Calculated properties

KCd4P3 (R-3m) by r²SCAN+rVV10 → mean atomic volume 24.1 Å³/atom; vs observed: volume = 24.20 Å³/atom (200 K, diffraction)